First-principles data

| formula | symmetry | theory | HSE06 volume at 300 K including vibrational effects [Å3/atom] | fraction of the positive contribution to thermal expansion canceled by modes with negative Grüneisen parameters at 300 K (HSE06) [%] | measured |
|---|---|---|---|---|---|
| anatase hafnium dioxide | I4<sub>1</sub>/amd | first-order quasi-harmonic phonons in HSE06 (with r2SCAN's k-mesh correction) | 14.11 | 40 | HfO2 (P21/c): volume 11.53 Å³/atom (diffraction) |